Compound	Space group	System	Functional	Result	lab value
gallium arsenate	C222_1	-	r²SCAN	K/μ 0.89; longitudinal elastic wave velocity (v_l) 3.45 km/s; v_t 2.31 km/s; mean sound speed 2.53 km/s; θ_D 306 K; minimal lattice thermal conductivity (k_min) 0.75 W/m-K	-
LaZn2Al3 intermetallic	P6/mmm	-	r²SCAN	bare conduction-electron plasma energy E_p 6.00 eV; lowest plasmon energy 13.36 eV; quasi-static Q_LSPR (−ε_1/ε_2) at 633 nm 0.29; fraction of incident sunlight absorbed by an opaque specimen 31 %; visible transmittance T_vis at a film thickness of 10 nm 16 %; width of the energy range where the principal components of Re ε differ in sign 0.00 eV	-
Mg4RhAu3 intermetallic	P4/mmm	-	r²SCAN	calculated band gap 0.0 eV	-
Li3NbS3Se	R3m	-	HSE06+BSE	binding energy E_bind of the lowest momentum-direct exciton 2.055 eV; excitation energy of the lowest-lying bright excitonic state 2.288 eV	-
LaPd intermetallic	Cmcm	-	r²SCAN	shear modulus μ 18 GPa; Young's modulus 49 GPa	-
RbMgP3O6	R3	-	PBEsol	formation energy per atom -2.0 eV/atom	-
antiperovskite Mg3NSb	-	under 15 GPa pressure	r²SCAN	calculated band gap 1.2 eV	Mg3NSb (Pm-3m): smallest direct gap 1.3 eV (film, 295 K, optical absorption onset)
La2RuPN	P4/nmm	-	r²SCAN	number of 5d electrons per lanthanum atom in filled states 1.9; occupied La 5d band center relative to the Fermi level -2.28 eV; number of 4f electrons per lanthanum atom in filled states 0.2; occupied La 4f band center relative to the Fermi level -2.21 eV; number of 4d electrons per ruthenium atom in filled states 7.4; occupied Ru 4d band center relative to the Fermi level -2.92 eV	-
Zr2FeNiSb2 (zirconium iron nickel antimonide)	R3m	600 K	r²SCAN	third-order force as a percentage of the second-order force for classical thermal displacements 17; % of heat-carrying phonon scattering from 4ph processes 8; percentage contribution of tunneling to thermal conductivity 3	-
Ra2La4CuPtO10	Cmmm	-	r2SCAN+U	formation energy relative to the convex hull 0.0 meV per atom; mass per unit volume 8.32 g/cm3; heat of formation with spin-orbit effects included -2.939 eV/atom	-
CuMo6Te6 (copper molybdenum telluride)	C2/m	-	r2SCAN+rVV10	number of 3d electrons per copper atom in filled states 9.8; occupied Cu 3d band center relative to the Fermi level -2.25 eV; number of 4d electrons per molybdenum atom in filled states 5.2; occupied Mo 4d band center relative to the Fermi level -2.45 eV; number of 5s electrons per tellurium atom in filled states 1.8; occupied Te 5s band center relative to the Fermi level -11.29 eV	-
Be4TeO7	F-43m	-	r2SCAN shifted to the HSE06 gap	direct absorption onset at α = 10 μm⁻¹ 6.07 eV; absorption coefficient at 589 nm from direct transitions 0.00 per μm; theoretical maximum power conversion efficiency of a 0.5 μm thick solar cell from direct absorption 0.0 %	-